Crystal  Symmetry  Case  lab value  Theory  Remark  Result
hexagonal lanthanum bromide  -  at 600 K  -  r²SCAN+rVV10  -  wavenumber below which modes carry 50% of the heat in a polycrystal with 100 nm grains 46 1/cm; wavenumber below which modes carry 90% of the heat in a polycrystal with 100 nm grains 119 1/cm
SrIr₂Ge₂  I4/mmm  Ru(Ir) defect, 1 in 10  -  HSE06 hybrid DFT  -  substitution energy 0.17 eV
Cs₂Rb₂OCl₂  I4/mmm  -  -  r²SCAN+rVV10  -  convex hull distance ΔE_hull 28 meV per atom; cohesive energy of the solid 3.04 eV per atom; volumetric mass density 3.52 g/cc
BaNb2N4  Cc  -  -  r2SCAN meta-GGA  -  electric field gradient V_zz at Ba -12.4 ×10²¹ V/m²; EFG asymmetry parameter η at the Ba site 0.71; Ba NQCC (absolute value) 70.8 MHz; highest Ba NQR frequency 38.3 MHz
LiYI₄  P2/m  -  -  HSE06 hybrid DFT  -  calculated smallest valence-to-conduction band separation at the same k-point 3.01 eV; calculated E_g (with SOC) 2.68 eV; calculated spin-orbit-corrected direct band-gap energy 2.68 eV
KMn₃AlO₈  Cm  -  -  r²SCAN+U  -  maximum sphere-projected spin moment 2.59 μ_B
MgZrPd₄Zn₂  P4/mmm  -  -  r2SCAN meta-GGA  metallic, and in good metals electrons carry most of the heat  Pugh's ratio B/G 5.17; longitudinal sound velocity v_L 4.44 km/s; S-wave velocity V_S 1.74 km/s; average sound velocity 1.98 km/s; Debye temperature T_D 236 K; κ_L,min 0.71 W/mK
CaBi₂SnO₆  R3  -  -  r2SCAN meta-GGA  -  highest LO frequency of the IR-active modes 622 1/cm
Ca6CuGa5  Cmmm  -  -  r2SCAN meta-GGA  -  modulus of rigidity (G) 22.2 GPa; Young's modulus of elasticity 56.6 GPa; Poisson's ratio σ 0.28; volumetric mass density 3.77 g/cc; bulk modulus −V(∂P/∂V) 42.3 GPa; universal anisotropic index 3.6
junction between β-Al₀.₂₅In₀.₂₅Ga₁.₅O₃ and β-Ga₂O₃ on a (010) β-In₀.₂₅Ga₁.₇₅O₃ substrate  -  -  -  a dielectric-dependent hybrid + spin-orbit coupling  -  ΔE_c (β-Ga₂O₃ relative to β-Al₀.₂₅In₀.₂₅Ga₁.₅O₃) -0.035 eV; calculated energy gap of β-Al₀.₂₅In₀.₂₅Ga₁.₅O₃ 4.904 eV; calculated energy gap of β-Ga₂O₃ 4.856 eV
TiCrAs₂(0001) slab  P3̄m1  half a layer of Cr termination above As  -  r2SCAN meta-GGA  -  magnetic moment within the atomic spheres of the uppermost Cr atoms 3.55 μ_B
Rh₂CoPtAl₄  R3̄m  +2% biaxial strain in the (0001) plane, other dimensions held  -  DFT (PBEsol)  -  electronic density of states near the Fermi level (within about 0.2 eV) 0.485 states/eV per atom; spin polarisation in the vicinity of the Fermi level 20.15 %; maximum local spin moment 0.695 μ_B; energy relative to the unstrained structure 14.37 meV per atom; average in-plane normal stress (+ tensile, − compressive) 8.624 GPa
ZnBeSe2  I-42d  temperature: 300, grain: 20  -  r²SCAN+rVV10  -  lattice thermal conductivity along [001] at 300 K obtained by solving the BTE with r2SCAN force constants 18.18 W/mK
ZrNiCuAl  F4̄3m  -  -  PET-OMat-S (machine-learned potential)  -  modulus of rigidity (Hill average) 43.15 GPa; polycrystalline Young's modulus (Hill) 117.2 GPa; elastic stiffness c11 180.8 GPa; elastic stiffness c12 117.1 GPa; elastic stiffness c44 52.82 GPa; Poisson's ratio (Voigt–Reuss–Hill average) 0.359
C₄H₈MnN₂O₆  C2/c  -  -  r²SCAN+U+rVV10  -  electron density-of-states effective mass 6.5 m₀; electron effective density of states (Nc) at 300 K 4.1e+20 per cm³; separation between the lowest conduction band and the next one of the same spin 0.00 eV; m_h 18 m₀; hole DOS effective mass 12 m₀; effective DOS N_v (T = 300 K) 1e+21 per cm³
CoCrO₃  R3c  -  -  r2SCAN meta-GGA  -  highest magnetic moment on any atom 2.35 μ_B; net magnetization 0.77 T; min(E_non-FM) − E_FM 17 meV per magnetic atom
eta-carbide-type Mo₃Co₃N  -  -  -  r2SCAN meta-GGA  -  orbital-resolved DOS at E_F for Mo 4d (eV⁻¹ per Mo atom) 0.56; orbital-resolved DOS at E_F for Co 3d (eV⁻¹ per Co atom) 0.84; orbital-resolved DOS at E_F for N 2p (eV⁻¹ per N atom) 0.085
lutetium oxyselenide (Lu₂O₂Se)  P3̄m1  -  -  SevenNet-l3i5 (machine-learned potential)  -  volume per atom 16.3 Å^3/atom
NiAs-type ScTe  P63/mmc  +0.75% shear strain between [1-100] and [11-20]  -  MS0  -  electronic density of states near the Fermi level (within about 0.2 eV) 0.719 states/eV per atom; energy relative to the unstrained structure 0.132 meV per atom; shearing stress 0.214 GPa
Na₃Ce₂YSe₆  C2/m  -  -  r²SCAN+rVV10  -  electric field gradient V_zz at Y 0.70 ×10²¹ V/m²; EFG asymmetry parameter η at the Y site 0.42
stannite Cu₂ZnSiTe₄  -  3d core orbital of tellurium, reference: NiTe2, in space group 164  -  r2SCAN meta-GGA  -  binding energy with respect to the top of the valence band 573.15 eV; chemical shift of the core level 0.53 eV; initial-state shift -0.34 eV; relaxation contribution to the binding energy shift 0.87 eV
Cr(110) deposited on δ-MoN-structured MoN(101̄1)  -  -  -  r²SCAN+rVV10  this method failed its lab check  separation work 3.66 J/m^2; work of adhesion W_ad (at most 2γ_metal) 3.66 J/m^2
Sb₂PoSe₂  R3m  -  -  r²SCAN+rVV10  -  convex hull distance ΔE_hull 6 meV per atom; cohesive energy of the solid 2.89 eV per atom; volumetric mass density 6.90 g/cc; DFT+SOC formation energy -0.182 eV per atom
rock-salt gallium nitride  Fm3̄m  -  GaN (P63mc): volume 11.52 Å³/atom (diffraction)  r²SCAN+D3(BJ)  -  volume per atom 9.3 Å^3/atom
titanium tritelluride (TiTe₃)  Cmcm  -  -  r²SCAN+rVV10  -  L* 74; a* coordinate in CIELAB color space -1; yellowness (b*) -7; CIELAB chroma 7
GaBr₂I  C2/m  -  -  HSE06+D3  -  calculated bandgap energy 3.92 eV
Ru₂TaGe  I4/mmm  -  -  r2SCAN meta-GGA  the magnetic order is undecided  net spin moment 0.23 μB/atom
TbNpPo4  Imm2  -  -  r²SCAN+rVV10  -  Np local moment (4f moments not included) 3.76 μ_B
MnRhAl₂  P4/mmm  -  -  r2SCAN meta-GGA  -  orbital-resolved DOS at E_F for Mn 3d (eV⁻¹ per Mn atom) 0.67; orbital-resolved DOS at E_F for Rh 4d (eV⁻¹ per Rh atom) 0.30; orbital-resolved DOS at E_F for Al 3p (eV⁻¹ per Al atom) 0.14
NaTlNbCl₆  P3̄1c  -  -  r²SCAN+rVV10  -  convex hull distance ΔE_hull 54 meV per atom; cohesive energy of the solid 3.63 eV per atom; volumetric mass density 3.39 g/cc; DFT+SOC formation energy -1.595 eV per atom
ZnPbF₆  R3̄  -  -  MACE-MPA-0 (machine-learned potential)  -  volume per atom 12.5 Å^3/atom
YSc2In3Te6  C2/m  -  -  r2SCAN meta-GGA  -  cell parameter a 7.443 angstrom; b-axis length 12.88 angstrom; cell length c 8.379 angstrom; volumetric mass density 5.580 g/cc; avg. NN distance r_NN 3.069 angstrom; angle β between the conventional lattice vectors a and c 107.2 °